Calculated properties

tetragonal Sr2BaGa (P4mm) by SevenNet-0 (machine-learned potential) -> elastic constant C44 7.65 GPa, Poisson's ratio (Hill average) 0.317, longitudinal speed of sound in a polycrystal 2.786 km/s, transverse speed of sound in a polycrystal 1.442 km/s, elastic Debye temperature 136.6 K
monoclinic BaAsSe3 (P2_1/c) by r²SCAN+rVV10 -> rms displacement at 298 K (Se, a) 0.142 Å, rms displacement at 298 K (Se, b) 0.146 Å, rms displacement at 298 K (Se, c) 0.130 Å
orthorhombic Ag5SbS4 (Cmc2_1), antimony antisite on the sulfur site, 4a (0, 0.48, 0.97), allowed μi giving the lowest defect ΔHf by r²SCAN with HSE06 band edges -> formation energy with Fermi level at valence band top (charge +1) 1.57 eV, formation energy with Fermi level at valence band top (charge 0) 1.76 eV, formation energy with Fermi level at valence band top (charge -1) 2.16 eV
dissakisite CaLaMgAl2Si3O12(OH) by r2SCAN meta-GGA -> static dielectric constant 13.2
NbAs (I41md), -1.2% biaxial strain in the (100) plane by SOGGA11 -> volume 17.5 Å³ per atom [lab value: unstrained NbAs (I41md): volume = 17.39 Å³/atom (diffraction)]
Heusler TmAu2In by r2SCAN meta-GGA -> states at the Fermi level per eV per atom of its element (Tm 5d) 0.67, states at the Fermi level per eV per atom of its element (Au 5d) 0.087, states at the Fermi level per eV per atom of its element (In 5s) 0.039, states at the Fermi level per eV per atom of its element (In 5p) 0.45
LaGa2(10-12)/Cu2ZnSiTe4(001) junction by r²SCAN+rVV10 (remark: this method failed a lab check: work of separation) -> work of separation 1.72 J/m²
hexagonal Mo2GaC (P-6m2), shear strain of +2.25% between the [1-100] and [11-20] directions by HSE06 hybrid DFT -> calculated band gap 0.00 eV [lab value: unstrained Mo2GaC (MAX phase, P63/mmc): band gap = 0 eV (a metal, no gap)]